r2SCAN+rVV10 with independent particles and r2SCAN+rVV10's gap gives zinc-blende GaSb in F-43m (on the r2SCAN+rVV10 structure) an ε_∞ of 15.4. When it is measured, the electronic permittivity is 14.44 (zincblende, 4 K, infrared reflectivity).
HSE06 hybrid DFT predicts that the neodymium tantalum oxide NdTaO4 in C2/c, No. 15 has an ε_∞ of 4.06, an optical index n of 2.02, a birefringence δ of 0.094, a sub-bandgap reflectance of 0.113 and an electronic contribution to the polarizability of 9.61 Å³ per formula unit. Experimentally, NdTaO4 (C2/c) has an electronic permittivity of 4.57 (M-type fergusonite, I2/a, ceramic, 300 K, infrared reflectivity fit).